Reported measurements

When Nd2Ru2O7 (cubic pyrochlore, Fd-3m, Z = 8, 300 K, powder XRD Rietveld refinement) is measured, the cell volume V is 1110 Å³, or 12.62 Å³ per atom.
Researchers measured NbSi2 (CrSi2 type, P6222, Z = 3) and found that its cell volume V is 131.2 Å³, or 14.58 Å³ per atom.
When CeDyS3 (Pnma, Z = 4, diffraction) is measured, the cell volume V is 443 Å³, or 22.15 Å³ per atom.
Researchers measured BaVCu4P4O17 (P4212, Z = 2, diffraction) and found that its cell volume V is 654.4 Å³, or 12.12 Å³ per atom.
When Cu6BiSe6 (Pnma, 52 atoms per cell, diffraction) is measured, the cell volume V is 1043 Å³, or 20.06 Å³ per atom.
When BaCrF6 (R-3m, hexagonal axes, Z = 3, diffraction) is measured, the cell volume V is 331.9 Å³, or 13.83 Å³ per atom.
When CeO2 (Fm-3m, Z = 4, Guinier X-ray powder diffraction) is measured, the cell volume V is 158.5 Å³, or 13.21 Å³ per atom.
When YbH3CN3 (P63/m, Z = 2, 293 K, diffraction) is measured, the cell volume V is 159.8 Å³, or 9.99 Å³ per atom.
Researchers measured Zn4B6O13 (I-43m, Z = 2, diffraction) and found that its cell volume V is 418.5 Å³, or 9.10 Å³ per atom.
When FeS (P-62c, 24 atoms per cell, diffraction) is measured, the cell volume V is 362.3 Å³, or 15.10 Å³ per atom.
Researchers measured W2C (P-3m1, 3 atoms per cell) and found that its cell volume V is 36.78 Å³, or 12.26 Å³ per atom.
Researchers measured C9H6BrF2N (P-1, Z = 2, 100 K, diffraction) and found that its cell volume V is 449.7 Å³, or 11.83 Å³ per atom.
Researchers measured ThRe4Si2 (Pnnm, 28 atoms per cell, diffraction) and found that its cell volume V is 466.2 Å³, or 16.65 Å³ per atom.
When BaTe (Fm-3m, 8 atoms per cell, experiment) is measured, the cell volume V is 344 Å³, or 43.00 Å³ per atom.
Researchers measured Fe3GeTe2 (hexagonal layered, P63/mmc, Z = 2, diffraction) and found that its cell volume V is 226.2 Å³, or 18.85 Å³ per atom.
When ThSiO4 (thorite, I41/amd, Z = 4, synthetic, higher-temperature synthesis, x-ray diffraction) is measured, the cell volume V is 316.3 Å³, or 13.18 Å³ per atom.
When TlFe4Sb12 (filled skutterudite, Im-3, 34 atoms per cell) is measured, the cell volume V is 778 Å³, or 22.88 Å³ per atom.
Researchers measured LaMg (Pm-3m, 2 atoms per cell, diffraction) and found that its cell volume V is 62.1 Å³, or 31.05 Å³ per atom.
When Rb3MnF7 (P4/mbm, 22 atoms per cell, diffraction) is measured, the cell volume V is 381.7 Å³, or 17.35 Å³ per atom.
When Cr3P (tetragonal, I-4, 32 atoms per cell) is measured, the cell volume V is 380.1 Å³, or 11.88 Å³ per atom.
Researchers measured Tl2Ba2CuO6 (tetragonal I4/mmm, I4/mmm, Z = 2) and found that its cell volume V is 352.9 Å³, or 16.04 Å³ per atom.
Researchers measured YbAl3(BO3)4 (huntite, R32, hexagonal axes, 60 atoms per cell) and found that its cell volume V is 537.7 Å³, or 8.96 Å³ per atom.
When LiB3O5 (Pna21, 36 atoms per cell, 248 K, diffraction) is measured, the cell volume V is 322.9 Å³, or 8.97 Å³ per atom.
Researchers measured VF5 (Pnma, Z = 8, diffraction) and found that its cell volume V is 679.9 Å³, or 14.16 Å³ per atom.